orthorhombic Y$_2$ZnS$_4$ (Pnma), N substituting for S (N$_\text{S}$), multiplicity 4, Wyckoff letter c, fractional position 0.41, 0.25, 0.27 by r2SCAN with HSE06 band edges → number of unpaired spins in charge state +2 1, number of unpaired spins in charge state +1 0.00, number of unpaired spins in charge state 0 1, number of unpaired spins in charge state -1 0.00
C16H10F10KNO (P-1) by r2SCAN+rVV10 → theoretical energy gap 2.65 eV
Ba2NbO3N (Pnma) by DFT-r2SCAN → magnetization M 0.00 μB per atom
rhombohedral Ca$_4$Pt$_2$Au (R$\bar{3}$m) by DFT-r2SCAN → plasma energy 3.32 eV, root-mean-square Fermi velocity 5.23 ×10⁵ m/s, ρλ 24.1 ×10⁻¹⁶ Ω m², lowest free-carrier plasma energy 3.19 eV, max. plasma freq. 3.38 eV, ρλ product along the best axis 23.0 ×10⁻¹⁶ Ω m²
tetragonal MgIr$_8$ (I4/mmm) by MACE-MPA-0 (machine-learned potential) → volume per atom 14.5 Å3/atom
Si$_{1-x}$Ge$_x$ (x = 0.21875)/Si, pseudomorphic on Si(001) by HSE06+SOC → CBO (Si − Si$_{0.78125}$Ge$_{0.21875}$) -0.0639 eV, VBO (Si$_{0.78125}$Ge$_{0.21875}$ − Si) 0.231 eV, theoretical band gap E$_g$ of Si$_{0.78125}$Ge$_{0.21875}$ 0.956 eV, theoretical band gap E$_g$ of Si 1.12 eV
Hf2CP (R-3m) by DFT-r2SCAN → mean interband ε″ (800–2500 nm) 7.3
monoclinic SbSe$_5$ (P2/m) by r2SCAN+SOC → N(E) within ~0.4 eV of E$_F$ 0.317 states/eV per atom
orthorhombic NbV$_{14}$W (Cmmm) by DFT-r2SCAN → Fermi-level DOS including spin-orbit effects 1.15 per eV per atom, spin-orbit-corrected cohesive energy E$_{coh}$ 4.93 eV per atom
layered antiperovskite Li7O2Br3 (I4/mmm), electrons by r2SCAN+SOC → Seebeck coefficient S at T = 600 K and doping concentration 1e+18 cm⁻³ -493 μV K⁻¹, Seebeck coefficient S at T = 600 K and doping concentration 1e+19 cm⁻³ -298 μV K⁻¹, Seebeck coefficient S at T = 600 K and doping concentration 1e+20 cm⁻³ -136 μV K⁻¹, Seebeck coefficient S at T = 600 K and doping concentration 1e+21 cm⁻³ -88 μV K⁻¹
pyrochlore Gd$_2$Pd$_2$O$_7$ by DFT-r2SCAN → volume per atom 12.2 Å3/atom
Ta4N5 (I4/m) by DFT-r2SCAN → plasma energy 5.35 eV, root-mean-square Fermi velocity 8.68 ×10⁵ m/s, ρλ 15.6 ×10⁻¹⁶ Ω m², lowest free-carrier plasma energy 2.97 eV, max. plasma freq. 8.26 eV, ρλ product along the best axis 7.16 ×10⁻¹⁶ Ω m²
hexagonal MgAu$_2$Ga (P6$_3$/mmc) by DFT-HSE06 → N(E) within ~0.2 eV of E$_F$ 0.190 states/eV per atom
tetragonal Mn$_2$SnAl (P4/mmm) by HSE03 → theoretical energy gap 0.00 eV
trigonal Ba$_3$CaGe$_2$O$_9$ (P$\bar{3}$m1) by DFT-r2SCAN → formation enthalpy -2.41 eV per atom
Sc3Al4Ge2 (P-62m) by SevenNet-l3i5 (machine-learned potential) (remark: without LO-TO splitting) → highest optical phonon frequency at Γ 382 cm^-1
orthorhombic Ga$_2$GeO$_5$ (Pnnm), conduction-band electrons by HSE06+SOC → maximum power factor divided by relaxation time at 900 K 12 ×10¹⁰ W/(m K² s)
monoclinic EuSnI$_4$ (P2/m) by r2SCAN+rVV10 → in-plane hole effective mass 18 m_e, hole density-of-states effective mass 16 m_e, effective valence band density of states (300 K) 1.6e+21 per cm³, valence-band separation E$_{v1}$ − E$_{v2}$ within the VBM spin channel 0.00 eV, energy distance to the opposite-spin VBM 1.90 eV
orthorhombic SrNbO$_3$ (Cmcm) by DFT-r2SCAN → colour parameter L* 64, a* -3, b* coordinate in CIELAB colour space 36, metric chroma C*$_{ab}$ 36
hexagonal ScTaFe$_4$ (P$\bar{6}$m2) by DFT-r2SCAN → compression modulus 150 GPa
rhombohedral SiP (R3m), under uniaxial strain of +2% in the [1$\bar{1}$00] direction by HSE06+D3(BJ) → theoretical minimum direct band gap 2.472 eV [experiment: unstrained SiP (Cmc21): band gap = 1.71 eV]
tetragonal Cs$_2$Sr$_2$BiSb (P4mm) by r2SCAN+rVV10 → average on-site IFC (Cs) 16 N/m, average on-site IFC (Sr) 63 N/m, average on-site IFC (Bi) 54 N/m, average on-site IFC (Sb) 57 N/m
cubic Co$_3$Ga (Fm$\bar{3}$m) by DFT-r2SCAN → logarithmic derivative of the magnetic moment with respect to volume 0.69, hydrostatic bulk modulus 183 GPa
tetragonal Pt$_3$Al$_2$ (I4/mmm) by DFT-r2SCAN → density of states at the Fermi level 0.32 per eV per atom
triclinic La$_4$CoSi (P$\bar{1}$) by DFT-r2SCAN → logarithmic derivative of the magnetic moment with respect to volume 2.18, hydrostatic bulk modulus 36.3 GPa
monoclinic PdAu$_2$Ga$_8$ (C2/m) by DFT-r2SCAN → ρλ along the worst axis 13.7 ×10⁻¹⁶ Ω m²
cubic Pt$_7$Sb (Fm$\bar{3}$m) by DFT-r2SCAN → TCR at room temperature 0.34 % per K, resistivity ρ at T = 77 K 13 μΩ cm, 8 nm wire resistivity at room temperature along the best of three axes 67 μΩ cm, current-weighted average electron MFP ⟨ℓ⟩ at room temperature 2.3 nm, Drude lifetime τ$_D$ at room temperature 6.1 fs, electronic thermal conductivity from the Wiedemann–Franz law at room temperature 13 W m-1 K-1
hexagonal Sc$_2$CrFe$_3$ (P6$_3$/mmc) by DFT-r2SCAN → Sc local moment -0.39 μB, Cr local moment -2.68 μB, Fe local moment 2.45 μB
scheelite YNbO$_4$, native O interstitial (O$_\text{i}$) by r2SCAN with HSE06 band edges → number of unpaired spins in charge state +2 0.00, number of unpaired spins in charge state +1 1, number of unpaired spins in charge state 0 0.00, number of unpaired spins in charge state -2 0.00
SrHgS2 (R-3m) by DFT-HSE06 → theoretical E$_g$ (direct) 3.77 eV
C22H30N12NiO8 (P-1) by DFT-HSE06 → theoretical E$_g$ (direct) 4.15 eV
Li8CeO6 (R-3), at 300 K by DFT-r2SCAN → median phonon MFP for thermal transport 25 nm, median group velocity of heat-carrying phonons 4.0 km/s, median phonon scattering time for heat-carrying modes 5.6 ps